Calculated properties

Crystal, Symmetry, Case, experimental value, Functional, V/N [Å³/atom]
Y5ScN6, #12, -, -, r2SCAN+rVV10, 14.0
KRhF6, #148, (10-10)-plane biaxial strain: +1%, -, DFT-r2SCAN, 14.3
CeOs2, Fd-3m, -, -, DFT-r2SCAN, 18.2
C6H10S2, #14, -, -, rVV10, 10.5
Y2AgAuS4, #6, -, -, DFT-HSE06, 23.6
AlTe, C2/m, -, -, DFT (LDA), 30.1
BaCaF2, #166, +1.6% strain applied along the [11-20] axis, -, DFT-HSE06, 26.8
AuMnZrS4, #74, -, -, PET-OMat-S (machine-learned potential), 20.6
Fe6GaGe, #123, -, -, DFT-r2SCAN, 12.1
MgSiO3, #60, -, "volume 10.76 Å³/atom (298 K, diffraction)", DFT-HSE06, 10.8
Ag3TlZrS4, P-43m, -, -, DFT-PBEsol, 26.0
HfPd2, #139, -, -, DFT-PBEsol, 16.4
Rb2CeY2S6, #12, -, -, r2SCAN+rVV10, 29.5
Mg3Co9Si16O39(CN)F9, #1, -, -, r2SCAN+U+rVV10, 13.8
Cu8Cd3Sn4NbTe8Se8, #8, -, -, r2SCAN+rVV10, 26.9
Sr2(PO4)I, #14, -, -, DFT-r2SCAN, 20.0